First-principles data

Compound	Symmetry	System	Theory	Remark	Mean atomic volume [Å3/atom]	experiment
YPO2S	P3m1	-	hybrid DFT (HSE06)	-	15.9	-
Cu3 Nb2 O8	P-1, No. 2	-	DFT (r2SCAN)	-	13.2	-
Mg6 S1 Se5	P-62m, No. 189	-	DFT (PBEsol)	-	19.8	-
Ag1 Pt1 Sn6	R-3, No. 148	-	DFT (r2SCAN)	-	25.2	-
Pb1 Pd3	Pm-3m, No. 221	-	DFT (PBEsol)	-	16.4	volume = 16.16 Å³/atom (diffraction)
NbRu5Si4	P4/mmm	-	hybrid DFT (HSE06)	-	12.8	-
Au3 Sb1	Cmcm, No. 63	-	DFT (r2SCAN)	-	19.8	-
Ra1 Te3	P-42_1m, No. 113	-	PET-MAD-S 1.6 (machine-learned potential)	doubtful: it relaxed to a cell whose proportions differ from the given one's by over 8%	38.8	-
Co3PtPd3Al	C2/c	-	PET-OMat-S (machine-learned potential)	-	13.6	-
Si3C	P3m1	at 9 GPa	hybrid DFT (HSE06)	doubtful: the cell's symmetry or starting geometry may have kept it from a lower structure	12.9	-
Au2 Nb3 Ti3	R32, No. 155	-	PET-MAD-S 1.6 (machine-learned potential)	-	17.1	-
CoNb6	I4/mmm	+0.75% uniaxial strain along [001]	PET-MAD-S 1.6 (machine-learned potential)	-	17.0	-
Ag4 Se1 Te1	P4mm, No. 99	-	hybrid DFT (HSE06)	-	28.6	-
Ba1 Pt2 Y1	P4/mmm, No. 123	-	r2SCAN+SOC	-	24.4	-
Ag1 Al4 Rh1 Y2	Amm2, No. 38	-	DFT (r2SCAN)	-	19.2	-
Cu1 Na1 O1	I4/mmm, No. 139	-	DFT (r2SCAN)	-	14.9	volume = 15.27 Å³/atom (diffraction)
Heusler HfCu2Al	Fm-3m	-	DFT (r2SCAN)	-	14.6	-
Ca2 O6 Pt1 Y1	P2_1/c, No. 14	-	DFT (r2SCAN)	-	12.8	-
Eu1 O14 P5	P2_1/c, No. 14	-	DFT (r2SCAN)	-	12.7	-
Ba1 Sb2 Te4 Y5	P4/mmm, No. 123	-	DFT (r2SCAN)	-	31.6	-
B4 Ge1 O7	P-1, No. 2	-	DFT (r2SCAN)	-	13.3	-
Bi1 Hf2 N1	P6_3/mmc, No. 194	-	optB88-vdW	-	18.0	-
Au1 Pt5 Si1	P4/mmm, No. 123	-	DFT (r2SCAN)	-	15.7	-
Ca2 Ni5 Sb3	Cmc2_1, No. 36	-	DFT (r2SCAN)	-	17.9	-